Calculated properties

Task: estimate the r²SCAN result for a (0001)-oriented surface of Pd2Be (R-3m).
Answer: work function φ 4.7 eV

Q: What does r2SCAN+rVV10 shifted to the HSE06 gap give for CsTlY2Se4 (P-6m2)?
A: The calculated absorption onset relative to the band gap is 0.84 eV, the optical absorption edge at 10 μm⁻¹ (direct transitions only) is 3.52 eV, the absorption coefficient at 589 nm from direct transitions is 0.00 per μm and the ideal solar cell efficiency for a 0.5 μm thick absorber with direct absorption only is 2.6 %.

Task: estimate the anisotropic Eliashberg theory in r2SCAN result for Zr2Mo2C3 (R-3m).
Answer: r2SCAN superconducting critical temperature from the anisotropic Eliashberg equations 8.3 K

Task: estimate the HSE06+BSE result for Cs2RbSbF6 (R3).
Answer: exciton binding energy (lowest direct state) 1.719 eV, excitation energy of the lowest-lying bright excitonic state 4.185 eV and real part of the complex refractive index at 589 nm with excitonic effects 1.665

Q: What does GGA-PBEsol give for Ga2SSe2 (I4_1md) (P = 2 GPa)?
A: The volume per atom is 25 Å³ per atom.

Task: estimate the r2SCAN+rVV10 result for Mg6Sb3P (Ia-3).
Answer: net magnetic moment μ 0.0 μB per atom

Task: estimate the r²SCAN result for interstitial Li in amorphous Sc2O3 (average over sites, Fermi level at the valence band maximum, chemical potential of Li set to bcc metal) (remark: the same calculation in HSE06 failed its lab check; a learned potential made the glass).
Answer: defect formation enthalpy in charge state +1 -3.45 eV and defect formation enthalpy in charge state 0 0.59 eV

Task: estimate the r²SCAN result for CoRu2Ga3 (P4/mmm).
Answer: θCW -128 K

Q: What does r²SCAN give for zirconium germanate (I4_1/amd) (300 K)?
A: The phononic part of the thermal conductivity for heat flow along the crystallographic a axis is 13 W/m·K, the lattice contribution to the b-axis thermal conductivity is 13 W/m·K and the c-axis lattice thermal conductivity is 16 W/m·K.

Q: What does r2SCAN+rVV10 give for ZnIn6Sb2 (P-62m)?
A: The intensity reflection coefficient at 450 nm is 79 %, the intensity reflection coefficient at 550 nm is 79 %, the intensity reflection coefficient at 633 nm is 79 % and the intensity reflection coefficient at 650 nm is 78 %.

Task: estimate the r2SCANh result for ordered Mg0.875Cd0.0625Zn0.0625O (P4/mmm).
Answer: optical dielectric constant 3.13, lowest Γ-point optical vibrational wavenumber 124 cm^-1 and highest phonon frequency at Γ with the non-analytical term correction 722 cm^-1

Task: estimate the r2SCAN+U result for Na3GdMn3O3(AsO4)3 (P6_3/m).
Answer: volume per atom 13 Å³ per atom
When Na3GdMn3O3(AsO4)3 (P63/m) is measured, the volume is 12.68 Å³/atom (293 K, diffraction).

Q: What does r²SCAN give for YIr6B5 (C2/m)?
A: The number of electrons in occupied 4d states per Y atom is 1.9, the yttrium 4d band centre (filled states only, Fermi level at zero) is -3.65 eV, the number of electrons in occupied 5d states per Ir atom is 7.8, the iridium 5d band centre (filled states only, Fermi level at zero) is -4.07 eV, the number of electrons in occupied 2p states per B atom is 2.5 and the boron 2p band centre (filled states only, Fermi level at zero) is -5.47 eV.

Task: estimate the r²SCAN result for Fe2SbS3 (Pm).
Answer: Vzz(Sb) -29.8 ×10²¹ V/m², EFG asymmetry (Sb) 0.90, absolute value of the nuclear quadrupole coupling constant of antimony 391 MHz and max. NQR freq. (Sb) 105 MHz

Task: estimate the r²SCAN result for YFeCoB2 (I-4m2).
Answer: net magnetic moment μ 0.0 μB per atom

Q: What does HSE give for NaRu(PO4)2 (R-3)?
A: The calculated direct band gap is 2.10 eV.

Q: What does GGA-PBEsol give for In2Al2PNSb2 (P-4m2) (periodic 2/2 multilayer)?
A: The volume per atom is 24 Å³ per atom.

Q: What does r2SCAN+rVV10 with HSE06 band edges give for ZnTe (F-43m)?
A: The p-type pinning energy E_pin(p) − E_VBM is -0.61 eV and the n-type Fermi-level limit below the conduction band edge is 0.52 eV.

Q: What does DFT-LDA give for C4H3BrN2 (P2_1/c) (P = 3 GPa)?
A: The calculated direct gap Eg,dir is 2.947 eV.

Q: What does r²SCAN give for SrCr3Si (P2_1/m)?
A: The calculated VBM–CBM gap is 0.0 eV.

Task: estimate the r²SCAN result for MnCoGe (Pnma) (+2.25% shear strain between [100] and [001]).
Answer: net magnetic moment μ 1.3 μB per atom
Experiment gives unstrained MnCoGe (TiNiSi type, Pnma) a saturation moment per atom of 1.38 μB (approximate).

Task: estimate the r2SCAN with HSE06 band edges result for Mg on the Si site in wurtzite-stannite Cu2MgSiS4 (Δμ at the growth limit of lowest defect ΔHf).
Answer: charge-state 0 formation energy (EF at the VB maximum) 3.42 eV, charge-state -1 formation energy (EF at the VB maximum) 3.60 eV and charge-state -2 formation energy (EF at the VB maximum) 4.24 eV

Q: What does r2SCAN+rVV10 give for a statistically disordered mixed crystal of HgSe1−xTex (x = 0.119) (P3_221)?
A: The alloy mixing energy E_mix is 4.3 meV atom⁻¹, the regular-solution interaction parameter is 0.082 eV per shared site, the ρ_calc is 8.86 g/cm3 and the relative volume of mixing ΔV_mix/V_Vegard is 0.3 %.

Q: What does HSE give for TiNbCo2NiAl (C2/m)?
A: The N(E) within ~0.4 eV of EF is 0.491 states/eV per atom and the largest normal-mode wavenumber at the simulation cell's Brillouin-zone center is 401.8 cm^-1.

Task: estimate the HSE result for SrCaPd2O6 (Amm2).
Answer: formation enthalpy -1.4 eV per atom

Task: estimate the r2SCAN+rVV10 with HSE06 band edges result for Mo on In's site in zinc-blende InP (F-43m).
Answer: unpaired-electron count n_unp at a net charge of +1 2 and unpaired-electron count n_unp at a net charge of -1 0.00

Q: What does r2SCAN+U shifted to the HSE06 gap give for Ba2AgCo3F12 (C2/m)?
A: The calculated absorption onset relative to the band gap is 0.44 eV, the optical absorption edge at 10 μm⁻¹ (direct transitions only) is 5.99 eV, the absorption coefficient at 589 nm from direct transitions is 0.00 per μm and the ideal solar cell efficiency for a 0.5 μm thick absorber with direct absorption only is 6.9 %.

Task: estimate the r2SCAN+U result for MnFeF5 (C2/c).
Answer: modulus of rigidity 31.4 GPa, E-modulus 83.6 GPa, Poisson's ratio ν 0.33, ρ_calc 3.71 g/cm3, bulk modulus 82.8 GPa and elastic anisotropy (universal index) 4.0

Task: estimate the r2SCAN+rVV10 result for Pm-3m NbRh3 (111)/Pmmn Cu3Ge (100).
Answer: ideal work of separation (W_sep) 4.01 J/m^2, shortest distance across the interface 2.52 angstrom and contact potential difference Φ(NbRh3) − Φ(Cu3Ge) 0.423 eV

Task: estimate the SevenNet-0 (machine-learned potential) result for TaNbMo2 (C2/m).
Answer: formation enthalpy -0.2 eV per atom

Task: estimate the GGA-PBEsol result for Y4Fe4B3C (I4mm) (remark: doubtful: it relaxed to a cell whose proportions differ from the given one's by over 8%).
Answer: formation enthalpy -0.4 eV per atom

Task: estimate the r2SCANh result for BaNb2O6 (Pmma).
Answer: volume per atom 14 Å³ per atom
When BaNb2O6 (P21/c) is measured, the volume is 13.86 Å³/atom (diffraction).